Simulation summary

Task: estimate the PBEsol result for LiI (P63mc) (+3% [11-20]/[0001] shear strain).
Answer: min. optical phonon freq. at Γ (imag. as negative) 28.93 cm-1

Q: What does r2SCAN give for omega-phase Ti (P = 8 GPa)?
A: The min. optical phonon freq. at Γ (imag. as negative) is 159.7 cm-1, the phonon-limited basal-plane resistivity at 300 K is 48.30 μΩ·cm, the c-axis resistivity due to electron-phonon scattering at 300 K is 46.66 μΩ·cm, the electron-phonon coupling constant λ is 0.441 and the 300 K electron mean free path is 3.472 nm.
In experiments on Ti (P63/mmc) at ambient pressure, the resistivity is 48 μΩ cm (single crystal, along c, 273 K) and the electron–phonon coupling constant is 0.38 (empirical, from tunnelling, Tc and specific heat). In experiments on Ti (α, hexagonal close-packed, P63/mmc) at ambient pressure, the resistivity is 45.35 μΩ cm (single crystal, in the basal plane, 298 K).

Task: estimate the MACE-MPA-0 (machine-learned potential) result for IrNi3Si8 (Cmmm).
Answer: min. optical phonon freq. at Γ (imag. as negative) 56.29 cm-1

Q: What does PBEsol give for half-Heusler HfNiSn (F-43m)?
A: The min. optical phonon freq. at Γ (imag. as negative) is 173.1 cm-1, the average lattice thermal conductivity at 300 K is 18.56 W/(m K) and the lattice thermal conductivity (κxx + κyy + κzz)/3 at 300 K with one isotope per element is 19.30 W/(m K).
As measured, it has a thermal conductivity of 12 W/(m K) (300 K).

Q: What does PBEsol give for antifluorite Li2Se?
A: The min. optical phonon freq. at Γ (imag. as negative) is 288.0 cm-1, the average lattice thermal conductivity at 300 K is 10.87 W/(m K) and the lattice thermal conductivity (κxx + κyy + κzz)/3 at 300 K with one isotope per element is 11.87 W/(m K).

Task: estimate the PET-OMAD-S (machine-learned potential) result for YAl2N3 (Immm).
Answer: min. optical phonon freq. at Γ (imag. as negative) -217.7 cm-1

Task: estimate the PBEsol result for AuPd2In (P-3m1).
Answer: min. optical phonon freq. at Γ (imag. as negative) 67.06 cm-1, phonon-limited basal-plane resistivity at 300 K 8.873 μΩ·cm, c-axis resistivity due to electron-phonon scattering at 300 K 8.411 μΩ·cm, electron-phonon coupling constant λ 0.256 and 300 K electron mean free path 14.81 nm

Task: estimate the EAM (force field) result for WMoCuAl5 (P4/mmm).
Answer: min. optical phonon freq. at Γ (imag. as negative) 78.60 cm-1

Task: estimate the PBEsol result for GaTaC2 (P63mc).
Answer: min. optical phonon freq. at Γ (imag. as negative) 67.89 cm-1

Q: What does PET-MAD-S 1.6 (machine-learned potential) give for B2AsSb (P-4m2)?
A: The min. optical phonon freq. at Γ (imag. as negative) is 158.5 cm-1.

Q: What does PET-OMat-S (machine-learned potential) give for fluorite-type SrF2 (-2.4% equibiaxial strain in (001), other strain components zero)?
A: The min. optical phonon freq. at Γ (imag. as negative) is 225.1 cm-1.

Q: What does PBEsol give for Nb2W2C3 (I4/mmm)?
A: The min. optical phonon freq. at Γ (imag. as negative) is 106.5 cm-1.

Task: estimate the MACE-MPA-0+D3(BJ) (machine-learned potential) result for Al3BN2P2 (P-4m2).
Answer: min. optical phonon freq. at Γ (imag. as negative) 157.6 cm-1

Q: What does PET-OMAD-S (machine-learned potential) give for Li4PdCdPb2 (R3m)?
A: The min. optical phonon freq. at Γ (imag. as negative) is 35.64 cm-1.

Task: estimate the MACE-MPA-0 (machine-learned potential) result for MoTiN2 (P-6m2) (constrained to the HfTiN2 lattice).
Answer: min. optical phonon freq. at Γ (imag. as negative) -65.65 cm-1

Task: estimate the SevenNet-0 (machine-learned potential) result for Ta2IrCu (I4/mmm).
Answer: min. optical phonon freq. at Γ (imag. as negative) 52.01 cm-1